Calculated properties

[r2SCAN+rVV10] yttrium bismuth telluride (Y5BiTe4) (Immm): volume per atom = 29 Å³ per atom
[r2SCAN] CaSc2O4 (Pmmn): volume per atom = 13 Å³ per atom [measured: CaSc2O4 (Pnma): volume = 12.20 Å³/atom (diffraction)]
[rev-vdW-DF2] Bi4Sb2Se9 (C2/m): volume per atom = 29 Å³ per atom
[HSE06] silver copper iodide (AgCu2I4) (P-42m), -1.2% biaxial strain in the (001) plane: volume per atom = 33 Å³ per atom